{"compound": "chromium selenide bromide", "space_group": "P4₂/mmc", "system": "double counting: following, kelvin: 600", "method": "PBEsol+DMFT at 600 K, paramagnetic", "paramagnetic DMFT band gap [eV]": 0.6, "largest screened local moment along one axis from paramagnetic DMFT [μB]": 3.2, "largest equal-time local moment along one axis in DMFT [μB]": 3.43}
{"compound": "P₈PdW", "space_group": "P3̄1c", "method": "PBEsol", "full-QHA αV/3 at 300 K (PBEsol) [ppm/K]": 6.8, "degree of compensation of positive thermal expansion by NTE modes at T = 300 K, calculated with PBEsol [%]": 0.0}
{"compound": "IrRuSc₂", "space_group": "Fm3̄m", "method": "r²SCAN", "volumetric mass density [g/cc]": 9.71, "cohesive energy (E_coh) [eV/atom]": 6.26, "density of states at the Fermi level [per eV per atom]": 0.46}
{"compound": "YRuAsO", "space_group": "P4/nmm", "method": "r²SCAN", "magnetization M [Bohr magnetons per atom]": 0.0}
{"compound": "antiperovskite InNNi₃", "method": "PBEsol", "D(E) averaged from about 0.2 eV below to about 0.2 eV above EF [states/eV per atom]": 0.363, "unscreened plasma energy averaged over polarisation directions [eV]": 2.905, "(ρλ)_avg over directions [10⁻¹⁶ Ω m²]": 20.29}
{"compound": "GaInMgTe₄", "space_group": "R3m", "method": "r²SCAN", "volumetric mass density [g/cc]": 5.11, "energy above the lowest-energy combination of other phases [meV atom⁻¹]": 28, "cohesive energy (E_coh) [eV/atom]": 2.88}
{"compound": "beta1-AlCu₃", "system": "+1.6% biaxial strain in the (001) plane", "method": "PET-OMat-S (machine-learned potential)", "strain energy [meV atom⁻¹]": 0.911, "direction-averaged in-plane stress σip (positive for tension) [GPa]": 0.850}
{"compound": "LuAuGe", "space_group": "P63mc", "method": "PET-OMAD-S (machine-learned potential)", "heat of formation [eV/atom]": -0.8}
{"compound": "RbPb2PBr2", "space_group": "P-6m2", "system": "-1% biaxial strain in the (0001) plane", "method": "HSE06@PBE", "computed lowest direct bandgap [eV]": 0.654}
{"compound": "As₂AuKMn₂", "space_group": "I4mm", "method": "r2SCAN+rVV10", "maximum magnetic moment on an individual atom [μB]": 3.98, "saturation magnetization [T]": 0.00, "min(E_non-FM) − EFM [meV per magnetic atom]": -429}
{"compound": "AlLiO₄Ti", "space_group": "P4₁22", "method": "r²SCAN", "heat of formation [eV/atom]": -3.1}
{"compound": "AlSbTe", "space_group": "C2/m", "method": "r2SCANh", "computed smallest direct band-gap energy Eg,dir [eV]": 1.90, "volumetric mass density [g/cc]": 4.27, "energy above the lowest-energy combination of other phases [meV atom⁻¹]": 20}
{"compound": "ordered Al₀.₇₅Ga₀.₂₅As₀.₇₅Sb₀.₂₅", "space_group": "Pm", "method": "LDA", "remark": "doubtful", "mh* (harmonic average over directions) [m_0]": 0.340}
{"compound": "ordered K₀.₅Na₀.₅Rh₂As₂", "space_group": "P4/mmm", "method": "r²SCAN", "heat of formation [eV/atom]": -0.7}
{"compound": "pyrochlore cadmium pyroniobate", "method": "r2SCAN+rVV10", "volumetric mass density [g/cc]": 6.25, "energy above the lowest-energy combination of other phases [meV atom⁻¹]": 13, "cohesive energy (E_coh) [eV/atom]": 5.68, "experiment": "density = 6.28 g/cm³ (cubic, 298 K)"}
{"compound": "zinc molybdate", "space_group": "I4₁md", "method": "r²SCAN", "cell volume per atom [A^3/atom]": 11, "experiment": "ZnMoO4 (P-1): volume = 14.27 Å³/atom (diffraction)"}
{"compound": "L12 scandium trialuminide", "method": "r²SCAN", "electron-phonon coupling strength λ": 0.201, "electron mean free path (EMFP) at 300 K [nm]": 22.67}
{"compound": "CoGa₂Gd", "space_group": "Cmmm", "method": "r²SCAN", "saturation magnetization [T]": 0.00, "absolute spin polarisation at the Fermi level [%]": 0.0}
{"compound": "RePdPt7Pb", "space_group": "I4/mmm", "method": "the learned potential PET-MAD, at its own relaxed structure and not DFT's", "MLIP-relaxed volume [A^3/atom]": 15.96, "ML-potential energy of formation for structures optimised with the same potential [eV/atom]": -0.067, "MLIP energy above competing phases (MLIP-relaxed structures) [meV atom⁻¹]": 65}
{"compound": "Rb2NaGaF6", "space_group": "Fm-3m", "method": "r²SCAN", "volumetric mass density [g/cc]": 4.27, "energy above the lowest-energy combination of other phases [meV atom⁻¹]": -64, "cohesive energy (E_coh) [eV/atom]": 4.16}
{"compound": "AsCaCs", "space_group": "P4/nmm", "method": "r2SCAN+rVV10", "cell volume per atom [A^3/atom]": 36}
{"compound": "As₂CaMnZn", "space_group": "P3m1", "method": "r²SCAN", "volumetric mass density [g/cc]": 4.86, "energy above the lowest-energy combination of other phases [meV atom⁻¹]": 6, "cohesive energy (E_coh) [eV/atom]": 3.36}
{"compound": "Ca₂FeO₄", "space_group": "C2/m", "system": "double counting: following, kelvin: 600", "method": "PBEsol+DMFT at 600 K, paramagnetic", "DMFT band gap in the paramagnetic phase [eV]": 1.4, "largest screened local moment along one axis from paramagnetic DMFT [μB]": 3.9, "largest equal-time local moment along one axis in DMFT [μB]": 3.98}
{"compound": "cesium hexafluorostannate", "space_group": "P6̄2m", "method": "HSEsol", "computed smallest direct band-gap energy Eg,dir [eV]": 5.88, "volumetric mass density [g/cc]": 5.60}
{"compound": "MnPdSi", "space_group": "P6̄2m", "method": "r²SCAN", "volumetric mass density [g/cc]": 7.37, "cohesive energy (E_coh) [eV/atom]": 4.52, "density of states at the Fermi level [per eV per atom]": 0.41}
{"compound": "AsB₂Sb", "space_group": "P4̄m2", "method": "PBEsol", "cell volume per atom [A^3/atom]": 16}
{"compound": "L12 NbRh₃", "method": "r²SCAN", "remark": "doubtful: it includes the strain energy of another functional's geometry", "heat of formation [eV/atom]": -0.6}
{"compound": "lithium manganese oxide", "space_group": "C2/m", "method": "r2SCAN+U", "cell volume per atom [A^3/atom]": 9, "experiment": "LiMn2O4 (Fd-3m): volume = 9.98 Å³/atom (diffraction)"}
{"compound": "Lu₂O₅SrZn", "space_group": "P3m1", "method": "HSEsol", "magnetization M [Bohr magnetons per atom]": 0.0}
{"compound": "La3SbSe3", "space_group": "C2", "method": "r2SCAN+rVV10", "magnetization M [Bohr magnetons per atom]": 0.0}
{"compound": "Cu3I2Cl", "space_group": "Cc", "method": "HSE06", "computed bandgap energy [eV]": 2.6}
{"compound": "C₂WZr", "space_group": "P6̄m2", "method": "r²SCAN", "heat of formation [eV/atom]": -0.5}